Task: estimate the r²SCAN+rVV10 result for HgSb2F12 (P-1).
Answer: avg. Bader vol. (Hg) 17.6 Å³, avg. Bader vol. (Sb) 8.3 Å³ and avg. Bader vol. (F) 14.6 Å³

Task: estimate the r²SCAN+rVV10 result for Tm2S2ICl (Pmm2, No. 25).
Answer: m*_DOS,h 1.4 mₑ, effective density of states at the valence band edge at 300 K 4.4e+19 per cm³ and energy spacing of the two uppermost valence bands 0.17 eV

Q: What does r²SCAN+rVV10 with HSE06 band edges give for a cadmium antisite on the magnesium site (CdMg) in MgHgCd2S4 (I-42m, No. 121) (Δμ at the growth limit of lowest defect ΔHf)?
A: The defect formation energy of the +2 charge state for EF at the valence band edge is -0.16 eV, the defect formation energy of the +1 charge state for EF at the valence band edge is 0.28 eV and the defect formation energy of the 0 charge state for EF at the valence band edge is -0.05 eV.

Task: estimate the r²SCAN's bands fitted to HSE06's (with spin-orbit coupling) result for Pb5Bi4Sn2Te13 (P-1, No. 2) (temperature: 600, bands: hse06, carriers: electrons, doping: 19).
Answer: E_CBM − E_VBM of the bands used (HSE06+SOC) 0.26 eV

Task: estimate the r²SCAN+SOC result for ZrMnCoSi2 (I-4m2, No. 119).
Answer: orbital moment of Co for c-axis magnetisation 0.037 Bohr magnetons and Co orbital moment for magnetization along the a axis 0.056 Bohr magnetons

Q: What does r²SCAN+rVV10 give for CoSr2I6 (C2/m, No. 12)?
A: The average nearest-neighbor distance at the 6-coordinate Sr site is 3.367 Å.

Task: estimate the HSE06 result for Rh2GaAs (Pmc2_1, No. 26).
Answer: cell volume per atom 15.1 Å^3/atom

Q: What does PBEsol give for Hf6RuTeSe (P-6, No. 174)?
A: The enthalpy of formation is -0.59 eV per atom.

Q: What does r2SCAN give for double perovskite Ba2YSbO6 (Fm-3m, No. 225)?
A: The hole Fröhlich polaron binding energy is 256 meV and the electron Fröhlich polaron binding energy is 123 meV.

Q: What does r2SCAN give for ThPaSbN2 (I4mm, No. 107)?
A: The energy above the hull (EAH) is 0.0 meV per atom, the cohesive energy per atom is 6.71 eV per atom, the density is 10.04 g/cm^3 and the SOC-corrected formation energy is -1.836 eV per atom.

Q: What does r²SCAN+rVV10 with HSE06 band edges give for bromine incorporated on the selenium sublattice (BrSe) in TeSe2 (R-3m, No. 166) (Δμ at the growth limit of lowest defect ΔHf)?
A: The formation energy (EF = Eg/2) is 0.36 eV.

Q: What does r²SCAN+rVV10 give for C4H12Cl9NW3 (P-3m1)?
A: The effective mass of electrons is 4.60 mₑ.

Task: estimate the r2SCAN result for LaYCo2Si4 (Pm).
Answer: 44 component of the elastic stiffness tensor in Voigt notation 84.6 GPa, 55 component of the elastic stiffness tensor in Voigt notation 70.5 GPa, 66 component of the elastic stiffness tensor in Voigt notation 74.1 GPa, 15 component of the elastic stiffness tensor in Voigt notation -9.0 GPa, 25 component of the elastic stiffness tensor in Voigt notation 16.5 GPa and 35 component of the elastic stiffness tensor in Voigt notation -11.7 GPa

Task: estimate the r²SCAN+rVV10 with HSE06 band edges result for fluorine incorporated on the selenium sublattice (FSe) in CdZn4Te4Se (Imm2, No. 44) (Δμ at the growth limit of lowest defect ΔHf).
Answer: defect formation energy of the +1 charge state for EF at the valence band edge 0.41 eV, defect formation energy of the 0 charge state for EF at the valence band edge 1.79 eV and defect formation energy of the -1 charge state for EF at the valence band edge 2.67 eV

Task: estimate the HSE06 result for the Se 3d5/2 core level of Nb5Se4 (I4/m).
Answer: electron binding energy with the Fermi level taken as zero 54.78 eV

Q: What does HSE06 give for AlH3 (R-3c, No. 167)?
A: The calculated E_gap is 3.46 eV.
In experiments on AlH3 (R-3c), the optical gap is 3.72 eV (powder, UV-vis diffuse reflectance absorption edge).

Q: What does r2SCAN give for YPbH (P-6m2, No. 187)?
A: The Drude plasma energy ħΩ_p is 5.13 eV, the root-mean-square Fermi velocity is 9.60 ×10⁵ m/s, the ρ0λ product is 18.1 ×10⁻¹⁶ Ω m², the ωp,min is 2.49 eV, the highest plasma frequency ωp in any direction is 6.04 eV and the ρλ product along the best axis is 13.1 ×10⁻¹⁶ Ω m².

Q: What does r²SCAN+U give for Ni5O8 (Imm2, No. 44)?
A: The effective density of states at the valence band edge at 300 K is 3.5e+19 per cm³, the VB1–VB2 splitting in the spin channel of the VBM is 0.15 eV and the depth of the opposite-spin valence-band top below the VBM is 1.10 eV.

Task: estimate the HISS result for NaSeO4 (P-1).
Answer: lowest zone-center optical phonon frequency (negative if imaginary) 82.03 cm^-1

Task: estimate the r2SCAN result for Ca2PuO5 (C2/c).
Answer: energy above the hull (EAH) 21 meV per atom, cohesive energy per atom 5.77 eV per atom, density 5.60 g/cm^3 and SOC-corrected formation energy -3.136 eV per atom

Task: estimate the r2SCAN result for TiO(SO4) (C2/c).
Answer: hole mass along the b-axis 4.5 mₑ, effective mass of holes at an angle of 28° to [10−1] 4.6 mₑ and effective mass of holes at an angle of 5° to [101] 22 mₑ

Q: What does r2SCAN give for Pd3Se2 (R32, No. 155)?
A: The relative increase in electrical resistivity with temperature at 300 K is 0.36 % per K, the 77 K resistivity is 4.3 micro-ohm cm, the ρ_wire (8 nm, 300 K, best of three axes) is 45 micro-ohm cm, the current-weighted electron mean free path at 300 K is 9.1 nm, the τ_Drude (300 K) is 16 fs and the electronic thermal conductivity from the Wiedemann–Franz law at 300 K is 28 W/(m·K).

Q: What does r2SCAN give for tetragonal spinel CuRh2O4?
A: The d(log moment)/d(log volume) is -0.01 and the modulus of hydrostatic compression is 163 GPa.

Task: estimate the PBE0+SOC result for MnAl5 (Amm2, No. 38).
Answer: cell volume per atom 14.0 Å^3/atom

Task: estimate the Meep, on r²SCAN result for HfTaPd6 (P6_3/mmc, No. 194).
Answer: wire-grid polarizer extinction ratio at 365 nm 38.0 dB and optical transmission through the wire-grid polarizer (WGP) at 365 nm 67 %

Task: estimate the PBEsol+DMFT result for ScTaNi4Ga2 (P-6m2, No. 187).
Answer: largest persistent d-electron local moment in the paramagnet 0.041 Bohr magnetons, largest equal-time local magnetic moment of any d shell 1.030 Bohr magnetons and QP mass enhancement 1.138

Task: estimate the r2SCAN result for ScNbMo4 (F-43m).
Answer: R(450 nm) 64 %, R(550 nm) 67 %, R(633 nm) 65 % and R(650 nm) 65 %

Q: What does r2SCAN give for LaRuGa4 (Pmma)?
A: The density of states at the Fermi energy is 0.38 per eV per atom.

Task: estimate the r²SCAN+U result for K2FeO4 (Pnma, No. 62).
Answer: Fe-site Vzz 0.25 ×10²¹ V/m² and EFG asymmetry parameter η at the Fe site 0.31

Task: estimate the r2SCAN result for full-Heusler Ru2TiSi (calculated at 300 K).
Answer: 50% quantile of the κL-weighted phonon frequency distribution for a 100 nm grain size 176 cm^-1 and 90% quantile of the κL-weighted phonon frequency distribution for a 100 nm grain size 281 cm^-1

Q: What does vdW-DF2 give for IrCu (Pm-3m, No. 221)?
A: The cell volume per atom is 14.5 Å^3/atom.

Task: estimate the r²SCAN with HSE06 band edges result for lithium incorporated on the magnesium sublattice (LiMg) in Mg2Zn3SeS4 (I-4m2, No. 119) (Δμ at the growth limit of lowest defect ΔHf) (remark: further charges may be stable).
Answer: defect formation energy of the +1 charge state for EF at the valence band edge 1.59 eV, defect formation energy of the 0 charge state for EF at the valence band edge 0.77 eV and defect formation energy of the -1 charge state for EF at the valence band edge 1.79 eV